{"formula": "BaLuCuTeS2", "sg": "Cmcm", "xc": "HSE06", "calculated lowest direct bandgap [eV]": 1.42, "mass per unit volume [g/cm3]": 5.86, "E_hull (compound itself excluded from the hull) [meV per atom]": 72}
{"formula": "rock-salt YN", "sg": "Fm-3m", "case": "(001) surface, 9.8 Å film", "xc": "PET-OMAD-S+D3(BJ) (machine-learned potential)", "E_surf [J/m^2]": 1.7}
{"formula": "Cu3AgBr4", "sg": "Pm-3m", "xc": "PET-OMAD-S (machine-learned potential)", "Debye characteristic temperature from elastic data [K]": 150.2}
{"formula": "LiGdCl4", "sg": "I41/a", "xc": "r2SCAN", "formation enthalpy [eV/atom]": -2.4}
{"formula": "Y2ScB5", "sg": "Cmcm", "xc": "PBE", "shear modulus μ [GPa]": 132, "modulus of elasticity [GPa]": 305}
{"formula": "GeSi", "sg": "P-6m2", "xc": "r2SCAN, averaged at 300 K", "average hole effective mass [mₑ]": 0.36}
{"formula": "alpha-GeTe", "expt.": "optical gap = 0.5 eV", "xc": "rSCAN", "calculated energy band gap [eV]": 0.6}
{"formula": "BaMgAs2O7", "sg": "P21/c", "case": "gap: G0W0, wavelength: 205, thickness: 500", "xc": "r2SCAN+rVV10 with independent particles and G0W0's gap", "polarization-dependent absorption edge shift [eV]": 0.46, "absorption coefficient at 205 nm [per μm]": 0.00, "ion-clamped dielectric constant within the independent-particle approximation (IPA)": 2.73, "V_d": 73.8}
{"formula": "CaTi2SnO6", "sg": "P4/mmm", "xc": "revPBE", "remark": "doubtful: it includes the strain energy of another functional's geometry", "formation enthalpy [eV/atom]": -2.5}
{"formula": "1T-Ta2CS2", "xc": "r2SCAN", "mass per unit volume [g/cm3]": 8.75, "energy of cohesion [eV/atom]": 6.95, "total density of states (TDOS) at E_F [per eV per atom]": 0.27}
{"formula": "SrCo2AsN", "sg": "Cmcm", "case": "double counting: fixed, kelvin: 600", "xc": "PBEsol+DMFT at 600 K with a fixed double counting", "magnetic-ion share of the DMFT DOS at the gap edge where that share is smaller (0 if gapless or if a wide band sets the gap) [%]": 0.0}
{"formula": "K2AgNbO4", "sg": "Amm2", "xc": "r2SCAN", "mass per unit volume [g/cm3]": 4.22, "energy of cohesion [eV/atom]": 4.82}
{"formula": "Yb2MgF6", "sg": "I4/mmm", "case": "NSP calculation", "xc": "r2SCAN", "mean atomic volume [Å³ per atom]": 12}
{"formula": "KMg2BiTe", "sg": "I4mm", "case": "temperature: 300", "xc": "r2SCAN+rVV10", "phonon mean free path at which the normalized cumulative κ_L reaches 0.5 (BTE with r2SCAN, T = 300 K) [nm]": 12.1}
{"formula": "gamma-Mg2GeO4", "case": "+2.25% biaxial strain parallel to (001)", "expt.": "Mg2GeO4 (spinel, Fd-3m): optical gap = 5.1 eV (film, spectroscopic ellipsometry)", "xc": "PBEsol", "calculated energy band gap [eV]": 3.0}
{"formula": "SiC", "sg": "P3m1", "case": "at 7.5 GPa", "expt.": "SiC (R3m) at ambient pressure: volume = 10.35 Å³/atom (diffraction)", "xc": "Tersoff (force field)", "mean atomic volume [Å³ per atom]": 10}
{"formula": "Sn2SeTe", "sg": "Amm2", "case": "+1.5% biaxial strain parallel to (001)", "xc": "PBE0", "calculated energy band gap [eV]": 1.1}
{"formula": "ScAuGe", "sg": "P63mc", "case": "at 10 GPa", "xc": "PBE", "remark": "doubtful", "density of states within about 0.2 eV of the Fermi energy [states/eV per atom]": 0.186}
{"formula": "Hf2Ge", "sg": "I4/mcm", "xc": "PET-OMAD-S (machine-learned potential)", "mean atomic volume [Å³ per atom]": 19}
{"formula": "HfSiC2", "sg": "R3m", "case": "uniaxial [0001] strain of -2%", "xc": "r2SCAN", "remark": "doubtful", "harmonic average of the effective mass of holes over crystal directions [mₑ]": 1.408}
{"formula": "Co2O(PO4)", "sg": "C2/c", "xc": "r2SCAN+rVV10", "energy by which FM order is favored over the best competing order [meV per magnetic atom]": -139}
{"formula": "KInTe2", "sg": "I4/mcm", "xc": "LDA", "harmonic average of the effective mass of holes over crystal directions [mₑ]": 0.571}
{"formula": "RaAu", "sg": "Pm-3m", "xc": "PBEsol with the coupling to phonons", "linear specific heat coefficient [mJ/(mol K²)]": 6.64}
{"formula": "V5Ge3B", "sg": "P63/mcm", "xc": "PBE", "mass per unit volume [g/cm3]": 6.95, "E_hull (compound itself excluded from the hull) [meV per atom]": -7, "energy of cohesion [eV/atom]": 5.39, "total density of states (TDOS) at E_F [per eV per atom]": 0.72}
{"formula": "AgInOCl2", "sg": "Pmmn", "xc": "HSE06", "calculated energy band gap [eV]": 1.3}
{"formula": "Sr2AsI", "sg": "R-3m", "xc": "r2SCAN+rVV10", "mean atomic volume [Å³ per atom]": 35}
{"formula": "Rb2CuTaS4", "sg": "Fddd", "xc": "r2SCAN+rVV10", "energy change ΔE on losing sulfur as a solid [eV per S atom]": 1.26, "relative mass loss Δm/m_0 for the first S removal step [%]": 5.1}
{"formula": "K3CuW2O8", "sg": "P-1", "xc": "r2SCAN", "mass per unit volume [g/cm3]": 4.65, "E_hull (compound itself excluded from the hull) [meV per atom]": 74, "energy of cohesion [eV/atom]": 5.32}
{"formula": "Bi3TeCl7", "sg": "P3m1", "xc": "HSE06+D3", "calculated lowest direct bandgap [eV]": 3.42, "mass per unit volume [g/cm3]": 4.83, "E_hull (compound itself excluded from the hull) [meV per atom]": 49}
{"formula": "LiCr2O4", "sg": "Fd-3m", "xc": "r2SCAN", "largest atom-resolved magnetic moment [μB]": 2.13, "saturation magnetization [T]": 0.85, "absolute spin polarisation at the Fermi level [%]": 100, "energy by which FM order is favored over the best competing order [meV per magnetic atom]": 18}
{"formula": "Cs2BaO2", "sg": "Pbcn", "xc": "r2SCAN+rVV10", "formation enthalpy [eV/atom]": -1.8}
{"formula": "KRh2Te2", "sg": "I4/mmm", "xc": "r2SCAN+rVV10", "mean atomic volume [Å³ per atom]": 24}